r2SCAN+rVV10 gives C13H10O3S4 [P-1] a hole mass (at 23° from [1−10]) of 3.0 m_e, a hole mass (at 17° from [110]) of 4.0 m_e and a hole mass (at 19° from the normal to the ab plane) of 16 m_e. r2SCAN+rVV10 with HSE06 band edges gives zirconium digermanide (010) [Cmcm] on indium monosulfide (010) [Pnnm] (remark: this method failed a lab check: a barrier's change between two metals on one substrate) an electron barrier of 0.949 eV and a hole barrier of 0.939 eV. PBEsol gives the (100) facet of BaMgPtGe2 [I-4m2] (film 6.6 angstroms in thickness) a density of states within about 0.2 eV of the Fermi level of 0.581 states/eV per atom. HSE06 predicts that InGa2P3 [P3m1] has a calculated smallest direct gap of 1.871 eV. r2SCAN+U predicts that GdFeO3-type SmTiO3 (calculated at 600 K) has a lattice thermal conductivity of 3.3 W/(m K), an isotopically pure lattice thermal conductivity of 3.3 W/(m K), a lattice thermal conductivity in 100 nm grains of 2.7 W/(m K), a lattice thermal diffusivity of 1.0 mm²/s, an isochoric heat capacity of 3.23 MJ/(m³ K) and a heat capacity weighted anharmonic linewidth percent of frequency of 4.4. r2SCAN predicts that TiIr3Zn2 [Cmmm] has a resistivity times mean free path along worst axis of 20.1 ×10⁻¹⁶ Ω m². r2SCAN with hybrid band edges gives the a-Ti0.7Hf0.3O2/indium antimonide heterojunction (remark: a learned potential made the glass; this method failed its lab check) an electron barrier of 1.978 eV and a hole barrier of 2.922 eV. a Pourbaix diagram (r2SCAN, with tabulated energies of ions and oxides) predicts that Ba12Lu5Bi9O42 [C2/m] (pH: 7) has a driving force to decompose in water at pH 7 and 1.23 V of 0.26 eV per atom, a share of its atoms other than O and H that dissolve or leave as gas at pH 7 and 1.23 V of 65 % and a volume of the solids with oxygen that it turns into at pH 7 and 1.23 V, over its own of 0.4.